DFT results

KCuZrS3 in Cmcm, at 300 K by DFT-r2SCAN => cutoff frequency for 50% of the phonon heat transport 61 cm⁻¹, cutoff frequency for 90% of the phonon heat transport 158 cm⁻¹
YCuW2O8 in P-1, Pm on the Y site, in the growth regime where the defect forms most readily by r2SCAN with HSE06 band edges => E_f(q = 0, E_F = E_VBM) 0.17 eV
Fe2AlSi in Pm-3m by DFT-r2SCAN => d_NN(Fe–Si) 2.33 angstrom, d_NN(Fe–Al) 2.43 angstrom
CeB2O4Cl in P-1 by r2SCAN+U => rigidity modulus 36.3 GPa, modulus of elasticity in tension 94.5 GPa, Poisson's ratio (μ) 0.30, calculated density 4.06 g/cm³, K 73.8 GPa, universal anisotropy index A^U 3.1
TaAlGe in Fdd2 by DFT-r2SCAN => ρλ figure of merit along the worst transport axis 18.3 ×10⁻¹⁶ Ω m²
TiMoZn2 in P4/mmm by DFT-r2SCAN => enthalpy of formation -0.14 eV atom⁻¹
CuO in I4/m by DFT-r2SCAN => second-order elastic constant C16 -9.9 GPa
RbHgRu2O8 in C2/m by DFT-HSE06 => computed VBM–CBM gap 0.37 eV
43.7Al2O3·41.3SiO2·15.1P2O5 glass by r2SCAN+rVV10 (remark: a learned potential made the glass; this method failed its lab check; its conductivities tend to be low) => harmonic (Allen-Feldman) thermal conductivity at 100 K 0.454 W/(m K), harmonic (Allen-Feldman) thermal conductivity at 150 K 0.656 W/(m K), harmonic (Allen-Feldman) thermal conductivity at 200 K 0.802 W/(m K), harmonic (Allen-Feldman) thermal conductivity at 250 K 0.910 W/(m K), harmonic (Allen-Feldman) thermal conductivity at 400 K 1.10 W/(m K), harmonic (Allen-Feldman) thermal conductivity at 500 K 1.16 W/(m K)
Ag2PdCr2O6 in C2/m by r2SCAN+U => 2p-projected electron count per O site in the occupied bands 5.0, centroid of the occupied O 2p PDOS (E_VBM = 0) -3.87 eV
Ta2Mo4CrWN4 in I4mm by DFT-PBEsol => magnetization M 0.18 μB/atom
TlPd2Se3 in P-3m1 by DFT-r2SCAN => m_e* (∥ ab) 0.27 mₑ, effective mass of electrons along the crystallographic c axis 0.52 mₑ
DyMoO4Cl in C2/m, O on Cl's site, in the growth that favours it most by r2SCAN with HSE06 band edges => E_f(q = +1, E_F = E_VBM) 0.41 eV, E_f(q = 0, E_F = E_VBM) 2.11 eV, E_f(q = -1, E_F = E_VBM) 4.04 eV
spinel nickel orthogermanate by r2SCAN+U (remark: without scattering by spins) => r2SCAN+U phonon thermal conductivity in the a direction at 300 K from Boltzmann transport theory 36.94 W/(m K), b-axis κ_L at 300 K from the phonon BTE with r2SCAN+U 36.94 W/(m K), κ_ph ∥ c (300 K, BTE, r2SCAN with Hubbard U) 36.94 W/(m K), largest eigenvalue of κ_lat (r2SCAN+U, phonon BTE, T = 300 K) 36.94 W/(m K), r2SCAN+U BTE mean phonon thermal conductivity at 300 K neglecting phonon-isotope scattering 38.19 W/(m K)
Sr2ScRhO5 in Cmc21 by DFT-r2SCAN => d_NN(Sc–O) 1.95 angstrom, d_NN(Rh–O) 2.08 angstrom, d_NN(Sr–O) 2.37 angstrom
Tm5S7 in C2/m by DFT-r2SCAN => bulk modulus 88 GPa
NbSe2Br2 in P-1 by r2SCAN+rVV10 => bulk modulus 27 GPa
Pb2CuPuO8 in C2/m by r2SCAN+U => magnetization M 0.00 μB/atom
BaYNi10 in Pmmm by DFT-r2SCAN => average volume of barium atoms by Bader partitioning 21.3 Å³, average volume of yttrium atoms by Bader partitioning 14.1 Å³, average volume of nickel atoms by Bader partitioning 13.3 Å³
Ti3Ga/InAlAs2 (001) by r2SCAN with HSE06 band edges (remark: this method failed its lab check) => n-type barrier height 0.32 eV, p-type barrier height 1.04 eV
LuFe2O4 in Pm by r2SCAN+U and HSE06 => static dielectric constant 29.1 [lab value: LuFe2O4 (rhombohedral layered LuFe2O4, R-3m): static permittivity 20 (ceramic, broadband dielectric spectroscopy)]
ThAsS in P4/nmm, (001) surface by r2SCAN+rVV10 => specific surface energy 0.77 J/m^2
In2CF2 in P-3m1 by DFT-r2SCAN => minimum optical phonon frequency ω_min at the Γ point (imaginary modes negative) 114.8 cm⁻¹
B2 CaHg by HSE12s+SOC => C44 30.09 GPa, Poisson's ratio (Hill) 0.227, longitudinal sound velocity v_l (polycrystalline) 3.095 km/s, transverse elastic wave velocity in the polycrystal 1.839 km/s, Debye temperature (elastic) 201.5 K
Ta4Mo3Pt in Pmmm by DFT-r2SCAN => σ_abs/V for a small spherical nanoparticle in water at λ = 400–700 nm 11 μm²/μm³, σ_abs/V for a small spherical nanoparticle in water at λ = 700–1350 nm 3.2 μm²/μm³
ScTiB4 in Immm by SevenNet-l3i5 (machine-learned potential) (remark: without LO-TO splitting) => highest optical phonon frequency at Γ 749 cm⁻¹
HfPt9Sn2 in P4/mmm by DFT-r2SCAN => absorptive part of the interband relative permittivity at 0.5 eV 17, absorptive part of the interband relative permittivity at 0.75 eV 19, absorptive part of the interband relative permittivity at 1 eV 24, absorptive part of the interband relative permittivity at 1.25 eV 32, absorptive part of the interband relative permittivity at 1.5 eV 34, absorptive part of the interband relative permittivity at 2 eV 37
LaCuSe2 in P21/c by DFT-r2SCAN => phonon contribution to the Helmholtz free energy (T = 50 K) 22 meV per atom, phonon contribution to the Helmholtz free energy (T = 100 K) 16 meV per atom, phonon contribution to the Helmholtz free energy (T = 200 K) -9 meV per atom, phonon contribution to the Helmholtz free energy (T = 298 K) -46 meV per atom, phonon contribution to the Helmholtz free energy (T = 600 K) -202 meV per atom, phonon contribution to the Helmholtz free energy (T = 1000 K) -470 meV per atom
chalcopyrite silver indium ditelluride, interstitial Ag, in the growth regime where the defect forms most readily by r2SCAN+rVV10 with HSE06 band edges => defect formation energy with E_F halfway between the VBM and CBM 0.68 eV
hafnium(IV) sulfide in R-3m by DFT-HSE06 => computed monolayer band gap 2.14 eV
wurtzite-derived beryllium silicon nitride, N on the Si site by r2SCAN with HSE06 band edges => zero-phonon line for hole capture in charge state -1 3.59 eV, relaxation energy for hole capture in charge state -1 1.31 eV, avg. phonon energy (h⁺ capture at q = -1) 66 meV, lower bound to the Huang-Rhys S factor for hole capture at a centre in charge state -1 19.9, classical hole capture barrier from the configuration coordinate diagram (initial charge -1) 0.99 eV, peak emission energy E_em for hole capture at charge -1 (if radiative) 2.28 eV
Sb2Se2Te in R3m, Br on the Se site (6-fold site), on 1 of 14 sublattice sites by DFT (LDA) (remark: doubtful: it includes the strain energy of another functional's geometry) => substitution energy E_sub -0.06 eV